Within r²SCAN+rVV10 shifted to the HSE06 gap, tetragonal YBiOS₂ in P4/nmm is found to have a RI at 589 nm (polarization ⊥ c) of 4.44 and a c-axis refractive index at 589 nm of 3.01.

Within r2SCAN, K3Na2TlF9 in P-3m1 is found to have a principal component of the electric field gradient at the sodium site of -0.30 ×10²¹ V/m², a Na quadrupolar asymmetry parameter η_Q of 0.00, an unsigned quadrupole coupling constant (QCC) of Na of 0.747 MHz, a highest nuclear quadrupole resonance frequency of sodium of 0.374 MHz, a principal component of the electric field gradient at the thallium site of -7.12 ×10²¹ V/m² and a Tl quadrupolar asymmetry parameter η_Q of 0.00.

orthorhombic chromic fluoride in Pnma was studied in r²SCAN+U, where its stiffness matrix element C11 equals 115 GPa, its stiffness matrix element C12 equals -3.9 GPa, its stiffness matrix element C13 equals 45.9 GPa, its stiffness matrix element C22 equals 192 GPa, its stiffness matrix element C23 equals -26.6 GPa and its stiffness matrix element C33 equals 82.8 GPa.

Cs7Fe2O8 in P21/c was studied in r²SCAN+U, where its stiffness matrix element C46 equals 1.5 GPa.

Within r2SCAN, TaWRu4Ag2 in C2/m (on the lattice of TaWRu4Ir2) is found to have an average DOS within approximately ±0.2 eV of the Fermi level of 0.687 states/eV per atom.

Within an independent-particle absorption spectrum (r²SCAN, shifted to HSE06's gap), tetragonal AlTa₂O₆ in P4₂/mnm is found to have a static birefringence Δn (IPA) of 0.611, a variation of the optical absorption onset with polarisation of 0.06 eV, a zero-frequency IPA refractive index n(0) of 2.41, an ε_∞ (IPA) of 5.83, a photovoltaic efficiency limit for an absorber thickness of 50 nm of 15.1 % and a calculated blueshift of the optical absorption onset from the electronic band gap of 0.07 eV.

YZr2Al6 in P6/mmm was studied in HSE06, where its calculated E_g equals 0.00 eV.

The O self-interstitial (Oᵢ) in Rh2O3(II)-type diindium trioxide (under the most favorable growth conditions for the defect) was studied in r²SCAN with HSE06 band edges, where its formation energy (charge +2, Fermi level at VBM) equals 1.45 eV, its formation energy (charge 0, Fermi level at VBM) equals 3.01 eV, its formation energy (charge -1, Fermi level at VBM) equals 5.98 eV and its formation energy (charge -2, Fermi level at VBM) equals 8.49 eV.

orthorhombic YRhSi in Pnma was studied in r2SCAN, where its Y 4d electron count per atom (filled states) equals 2.1, its centre of gravity of the occupied Y 4d states with respect to the Fermi energy equals -2.58 eV, its Rh 4d electron count per atom (filled states) equals 8.3, its centre of gravity of the occupied Rh 4d states with respect to the Fermi energy equals -2.95 eV, its Si 3p electron count per atom (filled states) equals 2.9 and its centre of gravity of the occupied Si 3p states with respect to the Fermi energy equals -3.20 eV.

In experiments on PbZr0.5Ti0.5O3 (alloy, P4mm), the refractive index is 2.54 (film, ellipsometry at 633 nm). rhombohedral lead zirconate titanate 50/50 in R3m was studied in r²SCANh, of the electrons alone, at long wavelengths, where its birefringence Δn equals 0.091 and its RI equals 2.403.

Zr4CuAs in I422 was studied in r2SCAN, where its electrical resistivity of a square nanowire 8 nm wide at 300 K (r2SCAN) equals 48.8 μΩ-cm.

tetragonal Zr₄NbZn₃ in P4/mmm was studied in r2SCAN, where its σ_abs/V for a small spherical nanoparticle in water at λ = 400–700 nm equals 13 μm²/μm³ and its σ_abs/V for a small spherical nanoparticle in water at λ = 700–1350 nm equals 5.5 μm²/μm³.

Within r²SCAN shifted to the HSE06 gap, Na2PbO2 in Pbcn is found to have a long-wavelength refractive index of 2.03, an electronic contribution to the dielectric constant of 4.12, a refractive index at 589 nm of 2.15, a birefringence in the long-wavelength limit of 0.044, a refractive-index anisotropy at 589 nm of 0.061 and a reciprocal dispersive power of 11.

1T-platinum disulphide (T = 300 K) was studied in r²SCAN+rVV10, where its median group velocity of heat-carrying phonons along the direction of lowest thermal conductivity equals 1.0 km/s and its median lifetime of phonons carrying heat along the worst-conducting direction equals 98 ps.

monoclinic Li₂UV₂Se₆ in C2/m was studied in r2SCAN, where its bandgap calculated with spin–orbit coupling (SOC) equals 0.00 eV.

hexagonal Sc₃GaO in P6₃/mmc was studied in r2SCAN, where its plasma frequency ω_p equals 2.62 eV, its root-mean-square Fermi velocity equals 2.65 ×10⁵ m/s, its ρ_0λ product equals 21.1 ×10⁻¹⁶ Ω m², its minimum plasma energy ħω_p equals 2.51 eV, its largest principal plasma frequency equals 2.82 eV and its product of bulk resistivity and mean free path (ρ_0λ) along the optimal axis equals 18.7 ×10⁻¹⁶ Ω m².

trigonal NaDy(SO₄)₂·H₂O in P3₁21 was studied in r2SCAN, where its conduction-band effective mass equals 0.56 m_0.

Within r2SCAN, NaBa3Hf2Nb2O12 in P-4m2 is found to have a calculated E_g of 0.00 eV.

triclinic KGeH₂ in P1 was studied in r²SCAN shifted to the HSE06 gap, where its long-wavelength refractive index equals 2.09, its electronic contribution to the dielectric constant equals 4.37, its refractive index at 589 nm equals 2.31, its birefringence in the long-wavelength limit equals 0.327, its refractive-index anisotropy at 589 nm equals 0.583 and its energy at which direct absorption first reaches 1 per micrometre equals 2.60 eV.

Within r2SCAN, TiAl2 in Cmmm is found to have a wavenumber of the lowest-lying optical phonon at the Brillouin zone centre (negative if imaginary) of 227.1 1/cm.

As measured, Mo3Sb7 (Im-3m) has an electron–phonon coupling constant of 0.57 (polycrystal, by McMillan's formula, McMillan equation). Ir3Ge7-type trimolybdenum heptaantimonide was studied in PBEsol + spin-orbit coupling, where its free-carrier plasma frequency equals 2.0 eV, its rms electron speed at E_F equals 0.18 ×10⁶ m/s, its D(E_F) including both spins equals 0.99 per eV per atom, its electron-phonon coupling strength equals 0.89, its transport e-ph coupling strength (λ_tr) equals 0.93 and its phonon energy at which the cumulative transport electron-phonon coupling reaches half its total equals 14 meV.

rhombohedral SrZrN₂ in R-3m was studied in r2SCAN, where its total magnetic moment per atom equals 0.00 μB per atom.

Within r2SCAN, orthorhombic La₂Pt₉Zn in Cmmm is found to have a mean atoms-in-molecules (AIM) charge on La of 1.77 e, a mean atoms-in-molecules (AIM) charge on Pt of -0.46 e and a mean atoms-in-molecules (AIM) charge on Zn of 0.59 e.

Within r2SCAN, monoclinic Sr₂Al₂Si in C2/m is found to have a Re(ε) at 633 nm of 4.5 and an optical dielectric constant (imaginary part, 633 nm) of 16.

triclinic C₂H₁₈CoN₂O₁₂S₂ in P-1 was studied in r²SCAN+U+rVV10, where its total magnetic moment per atom equals 0.08 μB per atom.

monoclinic BaGeSe₃ in C2/m was studied in r²SCAN+rVV10, where its VBM-referenced center of mass of the occupied Se 4p partial DOS equals -1.92 eV.

Within r2SCAN, cubic NdMgNi₄ in F-43m is found to have a Re(ε) at 633 nm of -11 and an optical dielectric constant (imaginary part, 633 nm) of 19.

cubic NbFeSn in F-43m was studied in r²SCAN + spin-orbit coupling, where its Nb orbital magnetic moment (spin quantization axis along a) equals -0.013 Bohr magnetons and its Fe orbital magnetic moment (spin quantization axis along a) equals 0.044 Bohr magnetons.

ScAg2Zn9 in R-3m was studied in r2SCAN, where its stiffness matrix element C11 equals 170 GPa, its stiffness matrix element C12 equals 66.2 GPa, its stiffness matrix element C13 equals 54.7 GPa, its stiffness matrix element C33 equals 176 GPa, its stiffness matrix element C44 equals 38.1 GPa and its stiffness matrix element C14 equals 8.0 GPa.

the SrZrO₃–LaAl₀.₂₅Lu₀.₇₅O₃ heterointerface grown on KTaO₃(001) was studied in a dielectric-dependent hybrid + spin-orbit coupling, where its valence band discontinuity ΔE_v (positive if higher in the first layer) equals -1.073 eV, its calculated energy gap of the first layer equals 5.897 eV and its calculated energy gap of the second layer equals 6.352 eV.

Within r²SCAN+rVV10, the (230) surface plane of monoclinic AgCuHgSiS₄ in Pc (remark: perhaps lowered by a distortion) is found to have an E_surf of 0.45 J/m2.

Within r²SCAN+rVV10, NiTe in R-3m is found to have a strain ε of the layer when freed from the bulk of -1.5 %, a center-to-center distance between adjacent layers in the bulk of 6.64 Å and a d_min (interlayer, atom to atom) of 3.73 Å.